DFT results

formula & space group & system & theory & remark & result & experiment \\
\hline
CoRuS₄ & P2₁/c & - & DFT (r2SCAN) & - & states at the Fermi level 0.18 per eV per atom & - \\
Na3Fe(NH3)(CN)5·7H2O & P-1 & - & r²SCAN+rVV10 & - & volume 9.6 Å³ per atom & volume 10.20 Å³/atom (diffraction) \\
MnRh2Te2Se2 & C2/m & - & DFT (r2SCAN) & - & mean Bader basin volume (Mn) 12.1 Å³; mean Bader basin volume (Rh) 16.9 Å³; mean Bader basin volume (Te) 28.4 Å³; mean Bader basin volume (Se) 24.3 Å³ & - \\
monoclinic O₂Zr & P2₁/c & point defect Ga(Zr) & hybrid DFT (HSE06) & the host may rearrange around Ga_Zr(+1) & net spin moment (charge +1) 2 μB & - \\